DFT (LDA) gives trigonal MoHfC₂ (P3̄m1, no. 164) (at the lattice parameters of MoVC₂) a DOS within ~0.2 eV of EF of 0.645 states/eV per atom and an average band velocity magnitude at EF of 3.285 10⁵ m/s.
DFT (PBEsol) gives hexagonal ordered Zr₀.₅Hf₀.₅C (P6̄m2, no. 187) a DOS within ~0.2 eV of EF of 0.095 states/eV per atom.
revPBE predicts that hcp Hf has a DOS within ~0.2 eV of EF of 0.786 states/eV per atom, an average band velocity magnitude at EF of 3.719 10⁵ m/s, a polarization-averaged intraband plasma energy of 4.096 eV, an ωp (basal plane) of 4.050 eV, a c-axis unscreened plasma energy of 4.187 eV and a product of resistivity and electron mean free path, averaged over directions of 14.12 10⁻¹⁶ Ω m².
LAK predicts that cubic YPt₂Sn (Fm3̄m, no. 225) has a DOS within ~0.2 eV of EF of 0.472 states/eV per atom and an average band velocity magnitude at EF of 8.180 10⁵ m/s.
r2SCAN+rVV10 gives the (001) surface of Fe4Co (I4/mmm) (21.1 Å film) a DOS within ~0.2 eV of EF of 0.584 states/eV per atom, a spin polarization P close to the Fermi level of -56.22 % and a maximum spin magnetic moment on a single atom of 3.103 μB.
DFT (r2SCAN) gives B2 LuAu (Pm3̄m, no. 221) ((001) in-plane biaxial strain of +1.5%) a DOS within ~0.2 eV of EF of 0.466 states/eV per atom, an average band velocity magnitude at EF of 7.689 10⁵ m/s, a polarization-averaged intraband plasma energy of 6.181 eV, an ωp (basal plane) of 6.234 eV, a c-axis unscreened plasma energy of 6.076 eV and a product of resistivity and electron mean free path, averaged over directions of 11.10 10⁻¹⁶ Ω m².
DFT (r2SCAN) predicts that hexagonal MgB₂ ((112̄0) in-plane biaxial strain of -2.4%) has a DOS within ~0.2 eV of EF of 0.214 states/eV per atom, an average band velocity magnitude at EF of 8.871 10⁵ m/s, a polarization-averaged intraband plasma energy of 7.341 eV, a product of resistivity and electron mean free path, averaged over directions of 8.816 10⁻¹⁶ Ω m², an energy relative to the unstrained structure of 14.22 meV atom⁻¹ and a mean in-plane stress σ∥ (positive = tensile) of -10.55 GPa. In experiments on MgB2 (P6/mmm), the plasma energy is 6.3 eV (roughly, along c, from the spectral weight below 1.7 eV, at room temperature, by ellipsometry and reflectivity, on a single crystal).
DFT (LDA) predicts that cubic AgCuAl (F4̄3m, no. 216) has a DOS within ~0.2 eV of EF of 0.377 states/eV per atom and an average band velocity magnitude at EF of 11.59 10⁵ m/s.
DFT (r2SCAN) gives cubic ZrP (Fm3̄m, no. 225) a DOS within ~0.2 eV of EF of 0.442 states/eV per atom and an average band velocity magnitude at EF of 8.313 10⁵ m/s.
DFT (r2SCAN) predicts that tetragonal LaIrSi₃ (I4mm, no. 107) ((001) in-plane biaxial strain of -2%) has a DOS within ~0.2 eV of EF of 0.288 states/eV per atom, an energy relative to the unstrained structure of 10.93 meV atom⁻¹ and a mean in-plane stress σ∥ (positive = tensile) of -4.992 GPa.
optB88-vdW gives hexagonal LaAlSi (P6̄m2, no. 187) (at the lattice parameters of SrAlSi) (remark: doubtful) a DOS within ~0.2 eV of EF of 0.315 states/eV per atom.
LAK predicts that hexagonal MoVS₄ (P6̄m2, no. 187) ((0001) in-plane biaxial strain of +3%) has a DOS within ~0.2 eV of EF of 0.122 states/eV per atom, a spin polarization P close to the Fermi level of -6.51 % and a maximum spin magnetic moment on a single atom of 1.097 μB.